ordered Sn$_{0.5}$Ge$_{0.5}$Se$_{0.5}$Te$_{0.5}$ (space group R3m), -1% (11$\bar{2}$0) biaxial strain / PBE0@PBE / theoretical band gap: 0.9 eV
KCd4SbP2 (space group R-3m) / DFT-HSE06 / theoretical band gap: 0.4 eV
ZrHf$_3$SiCN$_2$ (space group Pm), SL with (m, n) = (1, 1) / DFT-PBE / theoretical band gap: 0.0 eV
CuCaP (space group P6$_3$/mmc) / DFT-HSE06 / theoretical band gap: 0.6 eV [experiment: CuCaP (hexagonal, planar Cu-P sheets, P63/mmc): band gap 0.9 eV (film, optical transmission and reflection)]
WK$_2$O$_3$S (space group C2/m) / DFT-HSE06 / theoretical band gap: 4.7 eV
SrTlF$_3$ (space group P4/nmm) / an optimally tuned hybrid with spin-orbit coupling / theoretical band gap: 5.8 eV
RhIr2Si2 (space group P-3m1), no spin / DFT-PBE / theoretical band gap: 0.0 eV
Cs2TeI6 (space group Fm-3m), at 2 GPa / HSEsol / theoretical band gap: 1.6 eV [experiment: Cs2TeI6 (Fm-3m) at ambient pressure: optical gap 1.52 eV (optical)]
MnAgRb$_2$Cl$_6$ (space group Fm$\bar{3}$m) / r2SCAN+U+rVV10 / theoretical band gap: 0.0 eV
NbTa$_2$N$_3$ (space group R32), +2.4% (0001) biaxial strain / DFT-HSE06 / theoretical band gap: 0.0 eV
MoWC2 (space group P-3m1) / PBE+SOC / theoretical band gap: 0.0 eV [experiment: MoWC2 (hexagonal, P-6m2): band gap 0 eV (a metal, no gap)]
rock-salt SrS (space group Fm$\bar{3}$m), +4.5% (111) biaxial strain / DFT-PBEsol / theoretical band gap: 2.2 eV [experiment: unstrained SrS (Fm-3m): band gap 4.1 eV]
ordered Ga$_{0.5}$Al$_{0.5}$As (space group P3m1) / PBE0 / theoretical band gap: 2.2 eV
HgCd (space group P4/mmm) / DFT-r2SCAN / theoretical band gap: 0.0 eV
TiBa$_2$O$_4$ (space group Fmm2) / DFT-HSE06 / theoretical band gap: 3.6 eV
BiTlCl$_6$ (space group C2/m) / DD-RSH-CAM with spin-orbit coupling / theoretical band gap: 3.0 eV